First-principles data

RhCo2Cu2Al [Imm2] / PBEsol+DMFT / electronic specific heat coefficient 76.32 mJ/(mol K²)
MgCaTe2 [R-3m] / PET-OMAD-S (machine-learned potential) / S at 298.15 K 158.84 J/(mol K)
Ga2MgBa2As4 [C2/m] / r²SCAN+rVV10 / molar heat capacity at constant volume at 50 K 91.8 J/(mol K) / molar heat capacity at constant volume at 100 K 162.9 J/(mol K) / molar heat capacity at constant volume at 200 K 205.2 J/(mol K) / molar heat capacity at constant volume at 298 K 215.1 J/(mol K) / molar heat capacity at constant volume at 600 K 222.3 J/(mol K) / molar heat capacity at constant volume at 1000 K 223.2 J/(mol K)
AuInP2 [C2/m] / r²SCAN / ΔE_hull 84 meV atom⁻¹ / cohesive energy 3.33 eV atom⁻¹ / D(EF) 0.20 per eV per atom / band-structure Sommerfeld coefficient γ_band 1.84 mJ/(mol K²) / ρ_calc 7.54 g/cc / ΔEf with SOC -0.192 eV atom⁻¹
strontium zinc oxide (SrZnO2) [Pnma] / r²SCAN / molar heat capacity at constant volume at 50 K 16.0 J/(mol K) / molar heat capacity at constant volume at 100 K 43.2 J/(mol K) / molar heat capacity at constant volume at 200 K 72.4 J/(mol K) / molar heat capacity at constant volume at 298 K 84.8 J/(mol K) / molar heat capacity at constant volume at 600 K 95.6 J/(mol K) / molar heat capacity at constant volume at 1000 K 98.0 J/(mol K)
AlTi4N3 [P63/mmc] / r²SCAN / isobaric heat capacity at 300 K 152.8 J/(mol K) / heat capacity per unit mass at 300 K 0.587 J g⁻¹ K⁻¹ / Cel 1.6 J/(mol K); vs experimental value: heat capacity 150 J/(mol K) (298 K)
Ti4BN3 [Pm-3m] / PBEsol+DMFT / electronic specific heat coefficient 8.040 mJ/(mol K²)
Ga3Cu4 [R-3] / r²SCAN / ΔE_hull 104 meV atom⁻¹ / cohesive energy 3.46 eV atom⁻¹ / D(EF) 0.26 per eV per atom / band-structure Sommerfeld coefficient γ_band 4.34 mJ/(mol K²) / ρ_calc 8.44 g/cc
potassium hexafluoronickelate(IV) (K2NiF6) [Fm-3m] / r²SCAN+U / molar heat capacity at constant volume at 50 K 51.3 J/(mol K) / molar heat capacity at constant volume at 100 K 101.7 J/(mol K) / molar heat capacity at constant volume at 200 K 158.4 J/(mol K) / molar heat capacity at constant volume at 298 K 185.4 J/(mol K) / molar heat capacity at constant volume at 600 K 212.4 J/(mol K) / molar heat capacity at constant volume at 1000 K 219.6 J/(mol K)
Ru3Pt [Pm-3m] / PET-OMAD-S (machine-learned potential) / coefficient of linear expansion at 300 K averaged over the three principal axes 7.719 ×10⁻⁶ K⁻¹ / thermodynamic Grüneisen parameter γth at 300 K 2.506 / Cp(300 K) 96.04 J/(mol K) / S at 298.15 K 126.20 J/(mol K)
Ga4Yb3Ge6 [C2/m] / r²SCAN / ΔE_hull 11 meV atom⁻¹ / cohesive energy 3.59 eV atom⁻¹ / D(EF) 0.24 per eV per atom / band-structure Sommerfeld coefficient γ_band 7.4 mJ/(mol K²) / ρ_calc 7.60 g/cc / ΔEf with SOC -0.457 eV atom⁻¹
MnCaSr3O6 [R-3c] / r²SCAN+U / vibrational contribution to the entropy at 50 K 12 J/(mol K) / vibrational contribution to the entropy at 100 K 55 J/(mol K) / vibrational contribution to the entropy at 200 K 152 J/(mol K) / vibrational contribution to the entropy at 298 K 234 J/(mol K) / vibrational contribution to the entropy at 600 K 406 J/(mol K) / vibrational contribution to the entropy at 1000 K 541 J/(mol K)